Calculated properties

[r2SCAN] GaNiBa (space group P6_3/mmc): density of states within about 0.2 eV of the Fermi energy = 0.976 states/eV per atom, orientationally averaged unscreened plasma frequency = 4.174 eV, ab-plane unscreened plasma frequency = 4.764 eV, Drude plasma frequency for light polarized along c = 2.622 eV, ρ0λ averaged over transport directions = 11.99 10⁻¹⁶ Ω m², ρ0λ within the basal plane = 10.05 10⁻¹⁶ Ω m²
[r²SCAN+rVV10] C6H15AgF6N3P (space group P-1): volume = 8.5 Å^3/atom; vs experimental value: volume = 9.04 Å³/atom (150 K, diffraction)
[r2SCAN] ordered Sr0.5Ca0.5Au5 (space group Pmmm): number of electrons in occupied 5d states per Au atom = 9.8, normalized first moment of the occupied Au 5d projected density of states about EF = -4.65 eV
[r²SCAN+U] La2CuNiO6 (space group R-3): total magnetic moment per atom = 0.10 μ_B/atom
[r2SCAN] Ir2Sr2Si (space group C2/c): plasma frequency = 2.28 eV, rms band velocity at the Fermi level = 3.88 ×10⁵ m/s, electrical resistivity times electron MFP = 39.3 ×10⁻¹⁶ Ω m², minimum plasma frequency = 1.40 eV, maximum plasma energy ħω_p = 3.16 eV, resistivity × MFP along the best axis = 22.5 ×10⁻¹⁶ Ω m²
[r2SCAN] 4H-silicon carbide, complex formed by substitutional gallium on the silicon site and a silicon-on-carbon antisite (remark: Ga_Si–Si_C(+1) can rearrange into a lower defect; Ga_Si–Si_C can rearrange into a lower defect): (+1/0) CTL above the VBM = 0.29 eV
[r²SCAN+rVV10] Ba2(ClO2)4·7H2O (space group C2/c): hole effective mass along [001] = 2.4 m_0, b-axis hole mass mh,b = 3.2 m_0
[r²SCAN+rVV10] Tl4USe5 (space group I4/m): average Bader volume of Tl = 29.3 Å³, average Bader volume of U = 19.8 Å³, average Bader volume of Se = 31.4 Å³
[r2SCAN] La3Pt8Ge3 (space group C2/m): ⟨q_Bader⟩(La) = 1.70 e, ⟨q_Bader⟩(Pt) = -0.82 e, ⟨q_Bader⟩(Ge) = 0.48 e
[r2SCAN] SrRh2P4O14 (space group P-1): C44 = 77.8 GPa, C55 = 71.9 GPa, C66 = 35.4 GPa, C14 = 4.5 GPa, C15 = 10.8 GPa, C16 = -24.5 GPa
[r2SCAN] TiTaNb4 (space group C2/m): ⟨q_Bader⟩(Ti) = 0.88 e, ⟨q_Bader⟩(Ta) = -0.26 e, ⟨q_Bader⟩(Nb) = -0.15 e
[r2SCAN] CsPr(SeO4)2 (space group P-3): energy offset between the first and second valence bands = 0.00 eV
[r²SCAN+rVV10] platinum pentafluoride (space group C2/c): closest Pt–F contact distance = 1.87 Å
[r2SCAN] cubic Laves phase Ir2Ca: N(EF) with SOC = 0.90 per eV per atom, cohesive energy with SOC = 5.49 eV atom⁻¹
[r2SCAN] Zn4Sr3Ge4(114) surface (space group Immm), Ge termination above Ge and SrZn: E_surf = 0.79 J m-2
[dielectric-dependent PBE0] amorphous Al2O3 on InGaP2 (remark: a learned potential made the glass; this method failed its lab check): calculated Eg (insulator) = 7.250 eV
[r²SCAN+D4] Hg7Ge5F18 (space group P321), (10-11) surface: E_surf = 0.19 J m-2
[optB88-vdW] Mg2N (space group R-3m): density of states within about 0.2 eV of the Fermi energy = 0.275 states/eV per atom, mean Fermi speed = 5.643 10⁵ m/s
[HSE06 with spin–orbit coupling] MgNaAs (space group P4/nmm): 900 K thermoelectric power (TEP) without doping = -639 μV/K
[r²SCANh] GaCd8P15 (space group P1): total magnetic moment per atom = 0.00 μ_B/atom
[r2SCAN] clinopyroxene MgCaGe2O6, temperature: 600 K: cubic-to-harmonic force ratio in percent at classical thermal displacements = 22, % of heat-carrying phonon scattering from 4ph processes = 13, percentage contribution of tunneling to thermal conductivity = 24
[r2SCAN] RhPtZn (space group Cm): plasma frequency = 5.76 eV, rms band velocity at the Fermi level = 5.85 ×10⁵ m/s, electrical resistivity times electron MFP = 8.99 ×10⁻¹⁶ Ω m², minimum plasma frequency = 4.60 eV, maximum plasma energy ħω_p = 7.25 eV, resistivity × MFP along the best axis = 5.79 ×10⁻¹⁶ Ω m²
[r2SCAN] CuAu-type In0.5Ga0.5As, complex formed by substitutional sulfur on the arsenic site and substitutional silicon on the indium site, atomically ordered alloy: binding energy (energy cost of separating the pair) for S_As[+1] + Si_In[+1] ⇌ (S_As-Si_In)[+2] = -0.64 eV
[r2SCAN] AlCdSbTe (space group Pmn2_1): ion-clamped dielectric constant (r²SCAN) = 8.90
[HSE06] C7H16ClNO4 (space group P2_1): calculated band gap = 7.25 eV
[PBEsol] cesium bifluoride (space group R-3m): wavenumber of the lowest-lying optical phonon at the Brillouin zone centre (negative if imaginary) = 89.69 cm^-1, average high-frequency dielectric constant = 1.860, zero-frequency electronic refractive index (directional average) = 1.364, birefringence (ne − no) = 0.018
[HSE06] SnZn2Se4 (space group I-4), under 1.5 GPa: calculated minimum direct band gap = 1.796 eV
[r2SCAN] Np3ZnTl2O12 (space group C2/m): formation energy from the elements = -2.29 eV atom⁻¹
[r2SCAN] Sn2Rh4Ca3 (space group C2/m): shortest Rh–Rh distance = 2.59 Å, closest Rh–Sn contact distance = 2.62 Å, closest Ca–Rh contact distance = 2.93 Å
[r2SCAN] Sn2AgPdBa (space group P4/nmm): imaginary part of the dielectric constant due to interband transitions at 0.5 eV = 47, imaginary part of the dielectric constant due to interband transitions at 0.75 eV = 34, imaginary part of the dielectric constant due to interband transitions at 1 eV = 27, imaginary part of the dielectric constant due to interband transitions at 1.25 eV = 21, imaginary part of the dielectric constant due to interband transitions at 1.5 eV = 18, imaginary part of the dielectric constant due to interband transitions at 2 eV = 11
[r2SCAN] ZrCo3B2 (space group P6/mmm), neutral Zr vacancy, Zr-rich (remark: Another defect let the crystal relax to a form that is 6 meV per atom lower, so the crystal may be unstable, though in a metal so small a gain may come from the sampling of k-points): formation enthalpy = 4.67 eV
[r²SCAN+rVV10 with HSE06 band edges] I-43d Bi4Ge3O12(100) on Fm-3m MgO(100), fit 2: valence band offset of Bi4Ge3O12 with respect to MgO = -0.175 eV, conduction band offset of Bi4Ge3O12 with respect to MgO = -2.29 eV